Computed values

| formula | symmetry | case | method | remark | result | lab value |
|---|---|---|---|---|---|---|
| Na2LiAlF6 | P21/c | - | r2SCAN | - | C46 0.7 GPa | - |
| Sn3Ir2La4Ge2(10-1) | C2/m | - | r2SCAN | - | electron work function 2.88 eV | - |
| Sr2MgZn4Si3 | P-4m2 | - | r2SCAN | - | ε′(633 nm) 10; dielectric loss factor ε″ at 633 nm wavelength 22 | - |
| CuNi5Ge2 | R-3m | - | PET-OMat-S (machine-learned potential) | - | C11 267.6 GPa; C12 152.8 GPa; C13 115.2 GPa; C33 299.3 GPa; C44 22.47 GPa | - |
| distorted perovskite HfCaS3(001) | - | terminated by 2 S over S, from the bulk band edges | r2SCAN | - | surface electron affinity 4.30 eV | - |
| mullite-type Ga4Bi2O9 | - | 2p core orbital of gallium, reference: gallium, in space group 64 | r2SCAN | - | BE relative to the VBM 1115.08 eV; XPS chemical shift -1.32 eV; initial-state component of the XPS chemical shift -3.41 eV; screening contribution to ΔE_B 2.09 eV | - |
| CoCaSi2O6 pyroxene | - | - | r2SCAN+U shifted to the HSE06 gap | - | static refractive index n(0) 1.72; optical dielectric constant 2.95; 589 nm refractive index 1.74; long-wavelength birefringence 0.031; birefringence value (Δn) at λ = 589 nm 0.032; Abbe value 63 | - |
| chalcopyrite CdSiAs2 | I-42d | (110) surface | RPBE | - | E_ads(H) from RPBE 0.08 eV | - |
| AuCu4Gd | F-43m | - | r2SCAN | - | volume 14.9 Å^3/atom | - |
| Ge(111) contacted by HfSi2 | - | - | r2SCAN with HSE06 band edges | - | Schottky barrier Φ_n 0.544 eV; Schottky barrier Φ_p 0.108 eV | - |
| Ir4Sc4Y5 | I4/m | - | r2SCAN | - | interband ε_2 at 3 eV 16; interband ε_2 at 5 eV 8.8 | - |
| FeMg3O4 | P-1 | - | HSE06 | - | size of the largest magnetic moment inside any iron atomic sphere 3.46 Bohr magnetons | - |
| SrMgS2O8 | R-3 | at a temperature of 300 K | r2SCAN | - | a-axis lattice thermal conductivity 2.4 W m⁻¹ K⁻¹; κ_L,b 2.4 W m⁻¹ K⁻¹; κ_lat (c axis) 1.6 W m⁻¹ K⁻¹ | - |
| ZnCdS2 | P3m1 | under biaxial strain of +1% in the (0001) plane | PET-OMAD-S+D3(BJ) (machine-learned potential) | - | volume 21.5 Å^3/atom | - |
| MgSiN2 | Cm | - | SevenNet-l3i5+D3(BJ) (machine-learned potential) | - | bulk elastic modulus 179 GPa | MgSiN2 (Pna21): bulk modulus = 184 GPa (powder) |
| Cr2B3 | Cmcm | - | r2SCAN | - | E_f -0.37 eV/atom | - |
| ZnRh3Hf2 | P-3m1 | - | r2SCAN | elastically unstable | mass density 12.7 g cm⁻³ | - |
| IrNi3Te8 | C2/m | - | r2SCAN+rVV10 | - | volume 23.2 Å^3/atom | - |
| WN2 | P-6m2 | +2.4% biaxial strain in the (10-10) plane | r2SCAN | - | lowest zone-center optical phonon frequency (negative if imaginary) 525.9 cm⁻¹; ε_∞ (isotropic average) 13.90; polarization-averaged long-wavelength refractive index 3.728 | - |
| CoZnO3 | C2/c | at a temperature of 300 K | r2SCAN+U | - | median mean free path (MFP) of heat-conducting phonons 110 nm; v_median of heat-carrying phonons 3.4 km/s; median phonon lifetime (heat-carrying modes) 27 ps | - |
| Ga2ZnAu2Y | P-3m1 | - | r2SCAN | - | modulus of rigidity (G) 21.1 GPa; Young's modulus (Y) 59.2 GPa; Poisson's ratio 0.40; mass density 10.2 g cm⁻³; bulk modulus under hydrostatic loading 96.9 GPa; elastic anisotropy (universal index) 2.4 | - |
| ZnP2 | Pna21 | - | HSE06 | - | lattice constant a 9.299 Å; length of lattice vector b 5.136 Å; cell length c 5.023 Å; mass density 3.525 g cm⁻³; mean nearest-neighbour (NN) spacing 2.238 Å | ZnP2 (β, monoclinic, P21/c): density = 3.55 g/cm³ |
| K2SrP2O6 | C2/m | at 300 K | r2SCAN | - | cubic force at classical thermal amplitudes (% of harmonic) 15 | - |
| HgRaF4 | C2/c | - | r2SCAN | - | E_f -2.82 eV/atom | - |